DFT results

| Compound | Space group | System | Method | Remark | Result | expt. |
|---|---|---|---|---|---|---|
| WReSeS3 | - | sheet, +1% uniaxial strain along a shortest lattice vector | TASK | - | density of states N(E) averaged over approximately E_F ± 0.2 eV 0.515 states/eV per atom | - |
| In3CuAl3Ge2 | P-62m | - | HSE | - | density of states N(E) averaged over approximately E_F ± 0.2 eV 0.385 states/eV per atom | - |
| NbSnSe4 | C2/m | - | rev-vdW-DF2 | - | density of states N(E) averaged over approximately E_F ± 0.2 eV 0.440 states/eV per atom | - |
| Mo4Pt | R-3m | - | r²SCAN | - | density of states N(E) averaged over approximately E_F ± 0.2 eV 0.765 states/eV per atom | - |
| (100) BaIrRhSi2 surface | I-4m2 | film thickness 4.1 Å | GGA-PBEsol | - | density of states N(E) averaged over approximately E_F ± 0.2 eV 0.475 states/eV per atom | - |
| Ba2As | Fm-3m | - | r²SCAN | - | density of states N(E) averaged over approximately E_F ± 0.2 eV 0.613 states/eV per atom; ⟨v_F⟩ 4.107 10⁵ m/s; G_VRH 12.18 GPa; modulus of elasticity (Hill average) 32.08 GPa; C11 59.26 GPa; C12 14.32 GPa | - |
| L12 Ni3Al | - | +1.6% biaxial strain in (001), no Poisson relaxation | r2SCAN+rVV10 | - | density of states N(E) averaged over approximately E_F ± 0.2 eV 0.559 states/eV per atom; ⟨v_F⟩ 3.112 10⁵ m/s; spin polarization ratio near the Fermi energy -62.07 %; largest local spin magnetic moment μ_spin 0.360 μB; strain energy per atom 7.539 meV atom⁻¹; average in-plane stress (tensile positive) 6.619 GPa | unstrained Ni3Al (cubic Cu3Au type (L1_2), Pm-3m): ordered moment 0.075 μB (for Ni, magnetisation) |
| LaGa6Al | P4/mmm | - | optB88-vdW | doubtful | density of states N(E) averaged over approximately E_F ± 0.2 eV 0.360 states/eV per atom | - |
| Cu6Pb | R-3m | - | LDA (VWN) | - | density of states N(E) averaged over approximately E_F ± 0.2 eV 0.307 states/eV per atom | - |
| W2Mo | P4/mmm | - | mBEEF | - | density of states N(E) averaged over approximately E_F ± 0.2 eV 0.473 states/eV per atom | - |
| YLaSi2 | Pmc21 | on the lattice of CaLaSi2 | HSE | doubtful: the k-mesh, or the interpolation on it, may be too coarse | density of states N(E) averaged over approximately E_F ± 0.2 eV 0.576 states/eV per atom | - |
| CoPtAl2 | P21 | - | mBEEF | - | density of states N(E) averaged over approximately E_F ± 0.2 eV 0.222 states/eV per atom; spin polarization ratio near the Fermi energy -12.13 %; largest local spin magnetic moment μ_spin 1.196 μB | - |